Measured properties

CdEr2S4 (spinel, Fd-3m, 56 atoms per cell) by measurement -> unit cell volume 1400 Å³
ZnLa (cubic, Pm-3m, 2 atoms per cell) by measurement -> unit cell volume 53 Å³
Ni2BiBP2O10 (P21/m, 32 atoms per cell, 293 K, diffraction) by measurement -> unit cell volume 346 Å³
Y5Ir4Ge10 (Sc5Co4Si10 type, P4/mbm, Z = 2) by measurement -> unit cell volume 720 Å³
Co3Ta (Pm-3m, 4 atoms per cell, 295 K) by measurement -> unit cell volume 49 Å³
Nd2Zr2O7 (pyrochlore, Fd-3m, Z = 8) by measurement -> unit cell volume 1220 Å³
VC (rock salt, Fm-3m, 8 atoms per cell) by measurement -> unit cell volume 71 Å³
Cu2C6N5H4Cl (Cc, 72 atoms per cell, 298 K, diffraction) by measurement -> unit cell volume 814 Å³
NaHF2 (R-3m, hexagonal axes, Z = 3, 298 K, X-ray powder diffraction with a tungsten internal standard) by measurement -> unit cell volume 143 Å³
ZrGeTe4 (Cmc21, 24 atoms per cell, 150 K, diffraction) by measurement -> unit cell volume 697 Å³
Nb3Ir (A15, Pm-3n, 8 atoms per cell) by measurement -> unit cell volume 135 Å³
AgNbO3 (cubic Pm-3m, Pm-3m, 5 atoms per cell, 903 K) by measurement -> unit cell volume 62 Å³